Simulation summary

## Ag9GaSn2 [P-3m1, No. 164]
MS2 results
theoretical E_gap: 0.00 eV

## BaGa2Se4 [Cccm, No. 66]
r2SCAN meta-GGA results
V/N: 29.4 Å³/atom

## WC-type molybdenum phosphide, +1.6% uniaxial strain along [0001], other dimensions held
DFT (PBEsol) results
ρ(300 K): 10.9 uOhm cm

## Li3NiNCl [Pmm2, No. 25]
r2SCAN meta-GGA results
total magnetic moment per atom: 0.00 μB/atom

## Rb6SeI [Amm2, No. 38], wavelength: 633, thickness: 10
r2SCAN meta-GGA results
CIELAB b*: 8
C* value in CIELAB colour space: 13
total solar absorptance of a smooth, flat surface: 67 %
visible light transmittance of a film 10 nm thick: 92 %
hyperbolic bandwidth: 0.11 eV
polarised reflectance contrast ΔR at 633 nm: 13 points

## In3Ga3Se4Te2 [Cm, No. 8], nanosheet, 1 layer
HSE06@PBE results
theoretical E_gap: 2.18 eV

## rock-salt LuS [Fm-3m]
r2SCAN meta-GGA results
V/N: 19.2 Å³/atom
observed: volume = 18.82 Å³/atom (diffraction)

## Li3Sb (lithium antimonide) [Fm-3m, No. 225], +1% uniaxial strain along [111]
DFT-LDA results
strain-induced change in total energy: 0.463 meV per atom
σ (uniaxial, tension positive): 1.055 GPa

## Na2Au6In5 [Pm-3, No. 200]
r2SCAN meta-GGA results
maximum zone-center phonon frequency without the nonanalytic correction: 170 1/cm
frequency of the lowest-lying optical mode: 32 1/cm
ν(Na) for oscillation in unison with its own images: 145 1/cm

## Ba2PdTeO6 [I4/m, No. 87]
r2SCAN meta-GGA results
crystal density: 6.90 g/cm³
formation energy with respect to competing phases: 41 meV per atom
E_coh per atom: 4.66 eV/atom

## Rh2F13 [P-1, No. 2]
r2SCAN meta-GGA results
total magnetic moment per atom: 0.00 μB/atom

## WTaCuAl5 [P4/mmm, No. 123]
MACE-MPA-0 (machine-learned potential) results
lowest optical phonon frequency at Γ (imaginary shown as negative): 86.93 1/cm

## Ag2PbBr4 [I4/mmm, No. 139], compare: mixture
DFT-LDA results
band gap calculated within the local density approximation: 0.63 eV

## RbPt2Se3 [R-3m]
r²SCAN, of the electrons alone results
birefringence Δn: 1.189
refr. index: 2.944

## CoF3 (cobalt trifluoride) [C2/c, No. 15], transition: Néel
PBE force theorem results
θ_CW (magnetic force theorem): 33 K
magnon bandwidth from the magnetic force theorem: 55 meV
magnon velocity from the magnetic force theorem: 15.2 km s⁻¹

## Rb2CrAgH6 [P-3m1, No. 164]
r2SCAN meta-GGA results
crystal density: 3.40 g/cm³
formation energy with respect to competing phases: 38 meV per atom
E_coh per atom: 2.34 eV/atom